First-principles data

According to r2SCAN with HSE06 band edges, C on the P site in ordered BeSn0.5Ge0.5P2 (I-4) (at the defect's most favorable μ limit) has a midgap formation energy of 2.09 eV. According to HSE06+SOC, free carriers (electrons) in Li3P7 (P2_12_12_1) has a peak thermoelectric power factor per relaxation time at room temperature of 15 ×10¹⁰ W/(m K² s), a peak thermoelectric power factor per relaxation time at 600 K of 23 ×10¹⁰ W/(m K² s) and a peak thermoelectric power factor per relaxation time at 900 K of 26 ×10¹⁰ W/(m K² s). According to r2SCAN, Ni5SbP (P4/mmm) has an avg. Bader vol. (Ni) of 11.1 Å³, an avg. Bader vol. (Sb) of 16.7 Å³ and an avg. Bader vol. (P) of 12.8 Å³. At the HSE06 level, Sr3B6O11F2 (P2_1) shows a calculated energy band gap of 7.24 eV. According to r2SCAN, YSb5O12 (R-3m) has an avg. Bader vol. (Y) of 12.7 Å³, an avg. Bader vol. (Sb) of 13.8 Å³ and an avg. Bader vol. (O) of 13.5 Å³. According to r2SCAN+rVV10, ZnNdFrSe3 (Cmcm) has a formation energy of -1.62 eV atom⁻¹. At the r2SCAN level, Au6Cu2Ge (C2/m) (remark: metallic, and in good metals electrons carry most of the heat) shows a bulk modulus divided by modulus of rigidity of 7.24, a longitudinal sound velocity of 3.18 km s⁻¹, a transverse elastic wave velocity vt of 1.09 km s⁻¹, a vm of 1.24 km s⁻¹, a TD of 145 K and a κph,min of 0.46 W/(m·K). When Th3Si2 (P4/mbm) is measured, the volume is 25.50 Å³/atom (diffraction). According to LAK, Th3Si2 (P4/mbm) has a mean atomic volume of 26.7 Å³/atom. At the r2SCAN+rVV10 level, AlLa3O (Pm-3m) shows an unscreened intraband plasma energy of 3.91 eV, a lowest bulk plasmon energy of 8.55 eV, a −ε1/ε2 at 633 nm of 0.56, a solar absorptivity of the opaque material of 39 %, a visible light transmission (VLT) through a 10 nm film of 26 % and a mean imaginary dielectric constant ε₂ due to interband transitions at wavelengths of 800 to 2500 nm of 29. At the r2SCAN level, MgCu2SiTeSe3 (Cm) (remark: signs depend on the cell's orientation) shows an electro-optic tensor element r11 of -0.86 pm/V, an electro-optic tensor element r33 of -0.86 pm/V, an electro-optic tensor element r21 of -0.75 pm/V and an electro-optic tensor element r62 of -0.74 pm/V. At the r2SCAN level, PdLa2BaO5 (P4/mbm) shows an average vibrational frequency of the barium atoms of 82 cm^-1, an average vibrational frequency of the lanthanum atoms of 141 cm^-1, an average vibrational frequency of the palladium atoms of 204 cm^-1 and an average vibrational frequency of the oxygen atoms of 348 cm^-1. According to r2SCAN+rVV10 with HSE06 band edges, orthorhombic InPO4 (011) with an orthorhombic ScGe2 (010) overlayer (remark: this method failed a lab check: a barrier's change between two metals on one substrate) has an n-type barrier height of 1.05 eV and a p-type barrier height of 3.48 eV. At the HSE06 level, PdAgRbF5 (Imma) shows a calculated energy gap for one spin direction of 3.59 eV. At the r2SCAN+U level, Ba3Fe2O6 (I4/mmm) shows a mean atomic volume of 15.6 Å³/atom. According to r2SCAN with HSE06 band edges, a N-on-Al antisite in ordered Ga0.75Al0.25N (Pm) has a ZPL position for hole capture by a center of charge 0 of 1.98 eV, a Franck–Condon shift for hole capture at charge 0 of 0.52 eV, a ⟨ħω⟩ (h⁺ capture, initial q = 0) of 65 meV, a lower limit of the Huang-Rhys parameter for hole capture at q = 0 of 8.1, a classical hole capture barrier from the configuration coordinate diagram (initial charge 0) of 1.02 eV and an emission maximum assuming radiative hole capture by a center of charge 0 of 1.46 eV. At the r2SCAN level, a neutral missing Y atom in Y2Ge5 (Pmmn) (Wyckoff position 2b (0.25, 0.75, 0.69), in the Y-rich limit) shows an unrelaxed defect formation energy of 4.51 eV. At the r2SCAN level, ZnPd6Ca2B (R-3m) shows an avg. Bader vol. (Ca) of 14.0 Å³, an avg. Bader vol. (Pd) of 21.3 Å³, an avg. Bader vol. (Zn) of 14.7 Å³ and an avg. Bader vol. (B) of 5.9 Å³. According to r2SCAN, Bi2NiZr6 (P-62m) has a bulk elastic modulus of 112 GPa. At the r2SCAN+rVV10 level, Na2ZrSnSe4 (P2/m) shows an optical dielectric constant (real part, 633 nm) of 1.2 and an imaginary permittivity ε″ at 633 nm of 6.9. At the r2SCAN+rVV10 level, C14H4N4O2S2 (P21/c) shows an avg. Bader vol. (C) of 9.0 Å³, an avg. Bader vol. (H) of 5.9 Å³, an avg. Bader vol. (O) of 17.9 Å³, an avg. Bader vol. (N) of 15.2 Å³ and an avg. Bader vol. (S) of 18.4 Å³. At the r2SCAN level, Ba2RhPd3Ge4 (P-4m2) shows an optical dielectric constant (real part, 633 nm) of -7.3 and an imaginary permittivity ε″ at 633 nm of 11. According to HSE06, Cr3GaLi4O8 (P2/m) has a largest sphere-integrated Cr moment magnitude of 2.45 μB. According to r2SCAN+U, VCoMg6O8 (P4/mmm) has an avg. Bader vol. (Mg) of 4.5 Å³, an avg. Bader vol. (Co) of 8.7 Å³, an avg. Bader vol. (V) of 9.2 Å³ and an avg. Bader vol. (O) of 13.3 Å³. At the PBEsol level, NiCo2PdGe4 (Pm) shows a mass density of 8.759 g cm⁻³, a mean nearest-neighbour distance of 2.354 Å, an a-axis lattice constant of 5.400 Å, a lattice parameter b of 3.358 Å, a c lattice constant of 5.995 Å and an interaxial angle β in the conventional cell of 90.32 degrees. At the r2SCAN+rVV10 level, Au2SiTe4 (I-42m) shows a (Vxx − Vyy)/Vzz at the Si site of 0.00, a zz component of the Te electric-field-gradient tensor in its principal axis system of -26.6 ×10²¹ V/m² and a (Vxx − Vyy)/Vzz at the Te site of 0.85. According to SOGGA11, Sb6TeO12 (R-3) (remark: doubtful) has a directionally averaged hole effective mass (harmonic mean) of 2.083 m0. According to HSE06, Mg2Cr3O8 (P63mc) has a calculated energy band gap of 2.06 eV. According to r2SCAN+rVV10, CrW2Te2Se4 (Pc) (at 300 K) has a κ-weighted median phonon group velocity for transport along the most conductive direction of 2.1 km s⁻¹ and a τ_median of heat carriers along the axis of largest κ of 40 ps. At the r2SCAN level, NiFe2Mo (I-4m2) shows an unscreened intraband plasma energy of 4.38 eV, a lowest bare plasma energy over all polarisations of 3.47 eV, a lowest bulk plasmon energy of 14.80 eV, a solar absorptivity of the opaque material of 38 %, a visible light transmission (VLT) through a 10 nm film of 11 % and a hyperbolic bandwidth of 0.00 eV. At the PBEsol level, D022-Al3Mg shows a net magnetic moment μ of 0.00 μ_B/atom. At the HSE06+BSE level, Na6SrF8 (R-3) (constrained to the SrAg6F8 lattice) (remark: doubtful: differences from other cells or methods may come from unequal k-meshes, smearings or other settings) shows a binding energy of the lowest zero-momentum exciton of 1.865 eV, an EX (lowest bright state) of 5.487 eV and a BSE refractive index at 589 nm of 1.446. In the lab, BiOCl (P4/nmm) shows a band gap of 3.3 eV. According to HSE06, tetragonal BiOCl (P4/nmm) has a calculated energy band gap of 3.58 eV.